formula & symmetry & method & remark & formation energy per atom [eV per atom] & expt. \\
\hline
Li$_{3}$LaSb$_{2}$ & P$\bar{3}$m1 & HSE & doubtful: it includes the strain energy of another functional's geometry & -1.03 & - \\
YPd5Si & P4/mmm & r²SCAN & - & -0.84 & - \\
Rh2Si & Pnma & SCAN & - & -0.81 & - \\
ordered GaAs$_{0.8}$Sb$_{0.2}$ & I$\bar{4}$m2 & WC & doubtful: it includes the strain energy of another functional's geometry & -0.27 & - \\
B5N3As2 & Cm & LDA & doubtful: it includes the strain energy of another functional's geometry & -0.55 & - \\
BaMg$_{5}$ & F$\bar{4}$3m & r²SCAN & - & 0.01 & - \\
monoclinic Hg₃Pb₃SeTeS₄ & Cm & MS0 & doubtful: it includes the strain energy of another functional's geometry & -0.21 & - \\
Pb3HfO8 & P2 & r2SCAN+rVV10 & - & -1.72 & - \\
TiNbFe2 & P4/mmm & r²SCAN & - & -0.07 & - \\
Sr$_{3}$Cu$_{4}$Au$_{2}$ & C2/m & r²SCAN & - & -0.33 & - \\
CrGeTe$_{3}$ & R$\bar{3}$ & r2SCAN+rVV10 & - & -0.30 & - \\
CrTiO$_{4}$(SO$_{4}$) & P1 & r²SCAN & - & -2.00 & - \\
Ag2ZnGeS4 & I-42m & PET-OMat-S (machine-learned potential) & - & -0.37 & Ag2ZnGeS4 (phase not stated): formation enthalpy = -449.2 kJ/mol (298 K) \\
Ru2Rh3Pt2 & C2/m & r²SCAN & - & 0.00 & - \\
Ti$_{2}$MoAu & P4/mmm & r2SCAN+SOC & - & -0.40 & - \\
spinel Er$_{2}$CdS$_{4}$ & - & GGA-PBEsol & - & -1.69 & - \\
HfSnO$_{4}$ & Pnc2 & GGA-PBEsol & - & -2.69 & - \\
Sc$_{6}$HfB$_{8}$N$_{2}$Cl & R3m & r²SCAN & - & -1.28 & - \\
La$_{2}$Si$_{2}$O$_{7}$ & P2$_{1}$/c & r²SCAN & - & -3.43 & - \\
HfTaGe & Fmmm & r2SCAN+SOC & - & -0.54 & - \\
Cs$_{2}$Ca$_{2}$InCl$_{7}$ & I4/mmm & r2SCAN+rVV10 & - & -2.35 & - \\
TaPtS$_{3}$Se & P3m1 & HSE & doubtful: it includes the strain energy of another functional's geometry & -0.72 & - \\
Pd$_{6}$Au$_{2}$Zn & C2/m & r²SCAN & - & -0.21 & - \\
BiIrS & P21/c & r²SCAN & - & -0.31 & - \\
Sr$_{3}$ZrSe$_{5}$ & Cmcm & r²SCAN & - & -2.01 & - \\
Rb$_{2}$(AsF$_{6}$)F$_{2}$ & C2/m & r²SCAN & - & -2.44 & - \\
La$_{8}$BiS$_{7}$ & Fm$\bar{3}$m & r²SCAN & - & -2.25 & - \\
Cs$_{2}$KFeF$_{6}$ double perovskite & - & r2SCAN+U & - & -2.98 & - \\
KNi$_{16}$Be$_{12}$HgSe$_{4}$ & P4/mmm & r²SCAN & - & -0.45 & - \\
Mn3RuGaSb5 & P63mc & r2SCAN+rVV10 & - & -0.13 & - \\
L12 Fe$_{3}$Al & - & PET-OMat-S (machine-learned potential) & - & -0.20 & Fe3Al (Fm-3m): formation enthalpy = -78 kJ/mol (assessed experimental data) \\
RbNpI4 & P-1 & r2SCAN+rVV10 & - & -1.46 & - \\